{"formula": "LaPd2Cd", "sg": "R-3m", "xc": "HSE06", "calculated VBM–CBM gap [eV]": 0.00}
{"formula": "CePdTl", "sg": "P-62m", "xc": "r2SCAN", "Ce spin moment magnitude (with SOC) [μ_B]": 0.87}
{"formula": "chromium oxide Cr6O", "sg": "P-31m", "xc": "r2SCAN", "atomic volume [A^3/atom]": 10.7}
{"formula": "cubic K2TeCl6", "sg": "Fm-3m", "xc": "r2SCAN+rVV10", "atomic volume [A^3/atom]": 28.1, "lab value": "volume = 28.96 Å³/atom (diffraction)"}
{"formula": "KV2Br6", "sg": "C2/m", "xc": "r2SCAN+U+rVV10", "Bader partial charge averaged over K sites [e]": 0.86, "Bader partial charge averaged over V sites [e]": 1.51, "Bader partial charge averaged over Br sites [e]": -0.65}
{"formula": "iron palladium arsenide Fe3PdAs8", "sg": "P2/m", "xc": "r2SCAN", "minimum iron–arsenic bond distance d_min [Å]": 2.32, "minimum palladium–arsenic bond distance d_min [Å]": 2.51}
{"formula": "indium telluride InTe", "sg": "R3m", "case": "N replacing Te (N(Te)), 3a position (0, 0, 0.28), optimal growth conditions for forming this defect", "xc": "r2SCAN+rVV10 with HSE06 band edges", "formation energy E_f of the defect with charge 0 for a Fermi level at the top of the valence band [eV]": 2.62, "formation energy E_f of the defect with charge -1 for a Fermi level at the top of the valence band [eV]": 2.69}
{"formula": "Sr2Sb2O7 weberite", "case": "-2.4% (001) biaxial strain, out-of-plane dimension fixed", "xc": "RS-DDH", "calculated VBM–CBM gap [eV]": 4.75, "lab value": "unstrained Sr2Sb2O7 (weberite, Imma): band gap = 4.0 eV"}
{"formula": "ZrAsO4", "sg": "Cm", "xc": "r2SCAN", "remark": "signs depend on the cell's orientation", "Pockels coefficient r51 [pm/V]": -0.65, "Pockels coefficient r42 [pm/V]": 0.54, "Pockels coefficient r23 [pm/V]": -0.26, "Pockels coefficient r21 [pm/V]": 0.19}
{"formula": "iron tantalum oxide Fe4Ta2O9", "sg": "Cc", "xc": "r2SCAN+U", "effective DOS Nv (T = 300 K) [cm⁻³]": 1.1e+21, "ΔE to next VB (same spin) [eV]": 0.00, "energy spacing ΔE between the α- and β-spin valence-band tops [eV]": 0.03}
{"formula": "ScMg3Pt12 intermetallic", "sg": "P4/mmm", "xc": "r2SCAN", "mean Sc Bader volume [Å3]": 9.0, "mean Mg Bader volume [Å3]": 4.9, "mean Pt Bader volume [Å3]": 18.4}
{"formula": "Cu2CdHfSe2Te2", "sg": "Fmm2", "xc": "r2SCAN+D3(BJ)", "conduction-band effective mass [m₀]": 0.60}
{"formula": "spinel Sn3N4", "case": "structure from r2SCAN relaxation", "xc": "DD-r2SCANH with spin-orbit coupling", "calculated Eg (direct) [eV]": 1.82, "lab value": "band gap = 1.55 eV (γ, spinel)"}
{"formula": "Ni2IrPdAl4 intermetallic", "sg": "R-3m", "xc": "r2SCAN", "bulk modulus B [GPa]": 189}
{"formula": "CuIn3 intermetallic", "sg": "P2_1/m", "xc": "r2SCAN", "imaginary dielectric function ε2 (interband only) at 3 eV": 6.2, "imaginary dielectric function ε2 (interband only) at 5 eV": 2.4}
{"formula": "Ba2EuCmO6", "sg": "Fm-3m", "xc": "r2SCAN", "energy above hull (E_hull) [meV per atom]": 15, "E_coh [eV per atom]": 5.60, "crystal density [g cm⁻³]": 7.61, "M_tot [μB per formula unit]": 11, "SOC-corrected formation energy [eV per atom]": -2.943}